First-principles data

compound, space group, system, functional, remark, result, observed
YPdZn (10-10), No. 189, 6.2 Å film, r²SCAN, doubtful, electronic density of states near the Fermi level (within about 0.2 eV) 0.622 states/eV per atom, -
Zr3O3N2, No. 63, CB electrons, r2SCAN + spin-orbit coupling, -, thermopower S with 1e+18 carriers/cm³ at 600 K -666 μV/K; thermopower S with 1e+19 carriers/cm³ at 600 K -468 μV/K; thermopower S with 1e+20 carriers/cm³ at 600 K -274 μV/K; thermopower S with 1e+21 carriers/cm³ at 600 K -105 μV/K, -
SrAg2SiS4, No. 23, "Si vacancy, in the growth that favours it most", r2SCAN with HSE06 band edges, -, ΔHf (EF = E_VBM + Eg/2) 0.88 eV, -
ordered AgTe0.5S0.5, No. 5, -, r²SCAN, -, number of electrons in occupied 3p states per S atom 4.8; S 3p-band center vs. EF (occupied states) -3.14 eV, -
CuVO3F, P-1, -, r2SCAN+U, -, number of electrons in occupied 2p states per F atom 5.7; centroid of the occupied F 2p PDOS (E_VBM = 0) -3.21 eV, -
ZrPdCuSn, No. 216, -, TM, -, formation energy -0.56 eV per atom, -
Ba3Ag4Ga4, No. 71, -, r²SCAN, -, (ρλ)_max (worst transport axis) 33.9 ×10⁻¹⁶ Ω m², -
LaRhPt2, No. 166, -, r²SCAN, -, R at λ = 450 nm 58 %; R at λ = 550 nm 60 %; R at λ = 633 nm 63 %; R at λ = 650 nm 63 %, -
ordered Ta1.5Nb1.5Ir, No. 25, -, r²SCAN, -, ε2^inter(3 eV) 20; ε2^inter(5 eV) 11, -
Mn3WO6, No. 148, -, HSE12, not the ground state, calculated width of the largest electronic gap close to EF 3.281 eV; calculated HOMO-LUMO energy gap ΔEHL 3.281 eV; maximum atom-resolved spin moment 4.384 Bohr magnetons, "Mn3WO6 (Ni3TeO6-type, R3): ordered moment = 4.4 μB (for Mn, 5 K, neutron powder diffraction)"
W3Te4 (10-11), No. 148, 14.1 Å film, GGA-PBEsol, -, surface energy 0.36 J m⁻², -
Ti3AuAl2, No. 65, -, r²SCAN, -, elastic tensor component C44 103 GPa; elastic tensor component C55 102 GPa; elastic tensor component C66 98.7 GPa, -
Ta5Mn4Ru, No. 123, -, r²SCAN, -, ε2^inter(3 eV) 28; ε2^inter(5 eV) 16, -
AgAl8 (100), No. 139, 12.8 Å film, TM, -, vacuum work function 4.20 eV, -
monoclinic HfO2, P21/c, "interstitial C, in the growth that favours it most", r2SCAN with HSE06 band edges, further charges may be stable, defect formation energy of the +4 charge state for EF at the valence band edge -4.72 eV; defect formation energy of the +1 charge state for EF at the valence band edge 2.51 eV; defect formation energy of the 0 charge state for EF at the valence band edge 6.04 eV, -
BaRh2Bi2, P21/m, -, r2SCAN+rVV10, -, ε2^inter(0.5 eV) 61; ε2^inter(0.75 eV) 47; ε2^inter(1 eV) 33; ε2^inter(1.25 eV) 26; ε2^inter(1.5 eV) 19; ε2^inter(2 eV) 12, -